DFT results

hexagonal YPd2Be5 [P-6m2] was studied in phonons alone in r2SCAN, at 300 K, where its r2SCAN electron mean free path at 300 K equals 6.2 nm.
SiC [P-6m2] (-1.5% biaxial strain in the (0001) plane) was studied in DFT (LDA), where its atomic volume equals 13 Å³/atom. Measurements on unstrained SiC (R3m) find a volume of 10.35 Å³/atom (diffraction).
Within DFT (r2SCAN), tetragonal Ta2RuCu [I4/mmm] is found to have a ρ × λ (directional average) of 8.444 10⁻¹⁶ Ω m², an ab-plane ρ × λ of 8.411 10⁻¹⁶ Ω m², a (ρλ)_c of 8.512 10⁻¹⁶ Ω m² and a Poisson's ratio (Hill) of 0.383.
Within optB86b-vdW, 3R-tantalum disulfide is found to have an atomic volume of 19 Å³/atom. Measurements on TaS2 (Fmm2) find a volume of 35.06 Å³/atom (diffraction).
Within DFT-PBE, trigonal HfSiC2 [P3m1] is found to have a CBM effective mass of 0.35 m_0.
Within DFT (LDA), B20 cobalt monosilicide [P2_13] is found to have a D_calc of 7.02 g/cm³ and a total density of states (TDOS) at EF of 0.15 per eV per atom. When CoSi (P213) is measured, the density is 6.58 g/cm³.
Within r2SCAN+rVV10, orthorhombic BiBrF2 [Pmmn] is found to have a computed Eg^dir of 3.76 eV.
Cs2AgPCl6 [Fm-3m] was studied in DFT (r2SCAN), where its atomic volume equals 27 Å³/atom.
Within DFT (r2SCAN), fcc copper (biaxial ε∥ = +2.25%, (001) plane) is found to have an ab-plane ρ × λ of 6.596 10⁻¹⁶ Ω m², a (ρλ)_c of 6.726 10⁻¹⁶ Ω m², an energy relative to the unstrained structure of 3.286 meV per atom and an avg. in-plane stress (+ = tension) of 1.975 GPa.
MgTiN2 [R-3m] was studied in DFT (r2SCAN), where its D_calc equals 4.26 g/cm³, its decomposition energy ΔEd (compound minus competing phases) equals -119 meV per atom and its cohesion energy equals 5.56 eV/atom.
cubic Be4Se3S [P-43m] was studied in GW (G0W0 from PBE), where its computed E_gap equals 3.7 eV.
LiBiHfTiO6 [F-43m] (at 12 GPa) was studied in optB88-vdW, where its computed direct band gap equals 1.668 eV.